[DFT-r2SCAN] TbCo4B in P6/mmm, No. 191 (remark: metallic, and in good metals electrons carry most of the heat): ratio of bulk modulus to shear modulus = 2.16, longitudinal wave velocity = 5.44 km s⁻¹, transverse sound velocity = 2.91 km s⁻¹, v_m = 3.25 km s⁻¹, Debye temperature T_D = 419 K, κ_min = 1.2 W/(m K)
[DFT-r2SCAN] TlScMo2O8 in P-3m1: ratio of bulk modulus to shear modulus = 2.01, longitudinal wave velocity = 3.83 km s⁻¹, transverse sound velocity = 2.10 km s⁻¹, v_m = 2.34 km s⁻¹, Debye temperature T_D = 265 K, κ_min = 0.65 W/(m K)
[DFT-r2SCAN] MoRhIr2 in Ama2, No. 40 (remark: metallic, and in good metals electrons carry most of the heat): ratio of bulk modulus to shear modulus = 1.87, longitudinal wave velocity = 5.88 km s⁻¹, transverse sound velocity = 3.28 km s⁻¹, v_m = 3.65 km s⁻¹, Debye temperature T_D = 449 K, κ_min = 1.2 W/(m K)
[DFT-r2SCAN] Ti2Ta4W3 in P-3m1 (remark: metallic, and in good metals electrons carry most of the heat): ratio of bulk modulus to shear modulus = 3.16, longitudinal wave velocity = 4.48 km s⁻¹, transverse sound velocity = 2.12 km s⁻¹, v_m = 2.38 km s⁻¹, Debye temperature T_D = 276 K, κ_min = 0.74 W/(m K)
[r²SCAN+U] Sr3CaMn2FeO10 in I4mm, No. 107 (remark: metallic, and in good metals electrons carry most of the heat): ratio of bulk modulus to shear modulus = 1.64, longitudinal wave velocity = 7.29 km s⁻¹, transverse sound velocity = 4.23 km s⁻¹, v_m = 4.69 km s⁻¹, Debye temperature T_D = 615 K, κ_min = 1.7 W/(m K)
[r²SCAN+rVV10] Sm3TiSb5 in P6_3/mcm, No. 193 (remark: metallic, and in good metals electrons carry most of the heat): ratio of bulk modulus to shear modulus = 1.91, longitudinal wave velocity = 3.95 km s⁻¹, transverse sound velocity = 2.19 km s⁻¹, v_m = 2.44 km s⁻¹, Debye temperature T_D = 246 K, κ_min = 0.53 W/(m K)
[DFT-r2SCAN] monoclinic yttria: ratio of bulk modulus to shear modulus = 2.22, longitudinal wave velocity = 6.73 km s⁻¹, transverse sound velocity = 3.57 km s⁻¹, v_m = 3.99 km s⁻¹, Debye temperature T_D = 496 K, κ_min = 1.3 W/(m K); vs experiment: Y2O3 (Ia-3): longitudinal speed of sound = 6.88 km/s (at room temperature, by a pulse-echo method, on a polycrystal), transverse speed of sound = 3.712 km/s (polycrystal, 99.7% dense, ultrasonic), Debye temperature = 460 K (approximate)
[DFT-r2SCAN] CaTi3Bi4 in Fmmm (remark: metallic, and in good metals electrons carry most of the heat): ratio of bulk modulus to shear modulus = 1.55, longitudinal wave velocity = 3.63 km s⁻¹, transverse sound velocity = 2.14 km s⁻¹, v_m = 2.37 km s⁻¹, Debye temperature T_D = 243 K, κ_min = 0.52 W/(m K)
[DFT-r2SCAN] YIr2Zn4 in P4_2/mnm, No. 136 (remark: metallic, and in good metals electrons carry most of the heat): ratio of bulk modulus to shear modulus = 6.26, longitudinal wave velocity = 3.81 km s⁻¹, transverse sound velocity = 1.38 km s⁻¹, v_m = 1.57 km s⁻¹, Debye temperature T_D = 184 K, κ_min = 0.57 W/(m K)
[DFT-r2SCAN] LaZn3Si2 in C2/m, No. 12 (remark: metallic, and in good metals electrons carry most of the heat): ratio of bulk modulus to shear modulus = 2.91, longitudinal wave velocity = 4.41 km s⁻¹, transverse sound velocity = 2.14 km s⁻¹, v_m = 2.41 km s⁻¹, Debye temperature T_D = 271 K, κ_min = 0.69 W/(m K)
[DFT-r2SCAN] CaIr2GaSi in P4/nmm, No. 129 (remark: metallic, and in good metals electrons carry most of the heat): ratio of bulk modulus to shear modulus = 2.67, longitudinal wave velocity = 4.83 km s⁻¹, transverse sound velocity = 2.41 km s⁻¹, v_m = 2.71 km s⁻¹, Debye temperature T_D = 312 K, κ_min = 0.81 W/(m K)
[DFT-r2SCAN] RhPtGa3 in Immm, No. 71 (remark: metallic, and in good metals electrons carry most of the heat): ratio of bulk modulus to shear modulus = 3.59, longitudinal wave velocity = 4.45 km s⁻¹, transverse sound velocity = 2.00 km s⁻¹, v_m = 2.26 km s⁻¹, Debye temperature T_D = 269 K, κ_min = 0.75 W/(m K)
[r²SCAN+rVV10] K2NaAlP2 in Ibam: ratio of bulk modulus to shear modulus = 1.59, longitudinal wave velocity = 5.08 km s⁻¹, transverse sound velocity = 2.97 km s⁻¹, v_m = 3.29 km s⁻¹, Debye temperature T_D = 336 K, κ_min = 0.72 W/(m K)
[DFT-r2SCAN] Ca2PdIn8 in P4/mmm (remark: metallic, and in good metals electrons carry most of the heat): ratio of bulk modulus to shear modulus = 1.97, longitudinal wave velocity = 3.55 km s⁻¹, transverse sound velocity = 1.96 km s⁻¹, v_m = 2.18 km s⁻¹, Debye temperature T_D = 224 K, κ_min = 0.49 W/(m K)
[r²SCAN+rVV10] Ti3TaS8 in R-3m (remark: metallic, and in good metals electrons carry most of the heat): ratio of bulk modulus to shear modulus = 1.83, longitudinal wave velocity = 4.27 km s⁻¹, transverse sound velocity = 2.40 km s⁻¹, v_m = 2.67 km s⁻¹, Debye temperature T_D = 294 K, κ_min = 0.69 W/(m K)
[r²SCAN+rVV10] C7H8O in P2_1, No. 4: ratio of bulk modulus to shear modulus = 1.83, longitudinal wave velocity = 3.86 km s⁻¹, transverse sound velocity = 2.17 km s⁻¹, v_m = 2.42 km s⁻¹, Debye temperature T_D = 348 K, κ_min = 1.1 W/(m K)
[DFT-r2SCAN] Sr2Ni3Si2 in Pmma, No. 51 (remark: metallic, and in good metals electrons carry most of the heat): ratio of bulk modulus to shear modulus = 2.01, longitudinal wave velocity = 5.00 km s⁻¹, transverse sound velocity = 2.73 km s⁻¹, v_m = 3.05 km s⁻¹, Debye temperature T_D = 340 K, κ_min = 0.82 W/(m K)
[r²SCAN+U] Cs2KFeF6 in Fm-3m, No. 225: ratio of bulk modulus to shear modulus = 2.02, longitudinal wave velocity = 3.95 km s⁻¹, transverse sound velocity = 2.16 km s⁻¹, v_m = 2.41 km s⁻¹, Debye temperature T_D = 271 K, κ_min = 0.66 W/(m K)
[DFT-r2SCAN] HgAl2S4 in I-4: ratio of bulk modulus to shear modulus = 1.88, longitudinal wave velocity = 4.33 km s⁻¹, transverse sound velocity = 2.42 km s⁻¹, v_m = 2.69 km s⁻¹, Debye temperature T_D = 283 K, κ_min = 0.63 W/(m K)
[DFT-r2SCAN] SrCuP in P6_3/mmc, No. 194: ratio of bulk modulus to shear modulus = 1.39, longitudinal wave velocity = 5.39 km s⁻¹, transverse sound velocity = 3.27 km s⁻¹, v_m = 3.61 km s⁻¹, Debye temperature T_D = 392 K, κ_min = 0.88 W/(m K)
[DFT-r2SCAN] Sc2Ti2O5Se2 in I4/mmm, No. 139: ratio of bulk modulus to shear modulus = 1.19, longitudinal wave velocity = 4.87 km s⁻¹, transverse sound velocity = 3.07 km s⁻¹, v_m = 3.38 km s⁻¹, Debye temperature T_D = 403 K, κ_min = 0.99 W/(m K)
[DFT-r2SCAN] Hf3TaN in Pm-3m (remark: metallic, and in good metals electrons carry most of the heat): ratio of bulk modulus to shear modulus = 1.72, longitudinal wave velocity = 4.75 km s⁻¹, transverse sound velocity = 2.72 km s⁻¹, v_m = 3.02 km s⁻¹, Debye temperature T_D = 346 K, κ_min = 0.84 W/(m K)
[r²SCAN+rVV10] C5H6Br2S5 in P-1: ratio of bulk modulus to shear modulus = 1.82, longitudinal wave velocity = 2.77 km s⁻¹, transverse sound velocity = 1.56 km s⁻¹, v_m = 1.74 km s⁻¹, Debye temperature T_D = 207 K, κ_min = 0.53 W/(m K)
[DFT-r2SCAN] InTa2Se2S2 in Imm2, No. 44 (remark: metallic, and in good metals electrons carry most of the heat): ratio of bulk modulus to shear modulus = 1.81, longitudinal wave velocity = 3.45 km s⁻¹, transverse sound velocity = 1.95 km s⁻¹, v_m = 2.17 km s⁻¹, Debye temperature T_D = 226 K, κ_min = 0.50 W/(m K)